DFT results

r2SCAN predicts that Bi2(SO4)(TeO3)2 (C2/c, No. 15) (remark: without LO-TO splitting) has a highest zone-center phonon of 1106 cm⁻¹.
r2SCAN+U+rVV10 gives CoTeO4 (P2/m) (remark: without LO-TO splitting) a highest zone-center phonon of 694 cm⁻¹.
r2SCAN predicts that BaMgCu (P-6m2) (remark: without LO-TO splitting) has a highest zone-center phonon of 205 cm⁻¹.
PBEsol predicts that WMn2 (Fd-3m, No. 227) (remark: without LO-TO splitting) has a highest zone-center phonon of 330 cm⁻¹.
r2SCAN+D3(BJ) gives YSi2TaSe8 (I-4m2, No. 119) (remark: without LO-TO splitting) a highest zone-center phonon of 501 cm⁻¹.
PBEsol gives MgCd2S3 (P-3m1, No. 164) (under biaxial strain of +4.5% in the (0001) plane, other dimensions fixed) (remark: without LO-TO splitting) a highest zone-center phonon of 277 cm⁻¹.
r2SCAN predicts that Ag5Sn (C2) (remark: without LO-TO splitting) has a highest zone-center phonon of 157 cm⁻¹.
r2SCAN predicts that Rb2PdC2 (P-3m1, No. 164) (remark: without LO-TO splitting) has a highest zone-center phonon of 1863 cm⁻¹. Measurements on Rb2PdC2 (P-3m1) find a highest zone-centre phonon of 1842 cm⁻¹ (powder, Raman).
r2SCAN gives wurtzite MgS (initially wurtzite) (remark: without LO-TO splitting) a highest zone-center phonon of 342 cm⁻¹. Experiment gives MgS (Fm-3m) a highest zone-centre phonon of 240 cm⁻¹ (infrared spectroscopy).
EAM (force field) gives Ti3Pt2Cu2Al (Pmm2) (remark: without LO-TO splitting) a highest zone-center phonon of 282 cm⁻¹.
GFN1-xTB (tight binding) predicts that Si3C (Imm2, No. 44) (ε_biax = -4.5% in the (001) plane) (remark: without LO-TO splitting) has a highest zone-center phonon of 651 cm⁻¹.
SevenNet-0 (machine-learned potential) gives Ca3Hf2O7 (I4/mmm) (remark: without LO-TO splitting) a highest zone-center phonon of 773 cm⁻¹.
r2SCAN gives MgAl2O4 (Cmcm, No. 63) (ε_[001] = +0.5%, uniaxial) (remark: without LO-TO splitting) a highest zone-center phonon of 799 cm⁻¹. In the lab, unstrained MgAl2O4 (cubic spinel, Fd-3m) shows a highest zone-centre phonon of 768 cm⁻¹ (single crystal, confocal Raman).
PBEsol predicts that Mg6SSe2Te3 (Pm, No. 6) (ε_biax = -2.4% in the (100) plane) (remark: without LO-TO splitting) has a highest zone-center phonon of 338 cm⁻¹.
r2SCAN+rVV10 predicts that AgSn2As3 (Cc, No. 9) (remark: without LO-TO splitting) has a highest zone-center phonon of 234 cm⁻¹.
EAM (force field) gives PtCu2Al2 (Cm) (remark: without LO-TO splitting) a highest zone-center phonon of 309 cm⁻¹.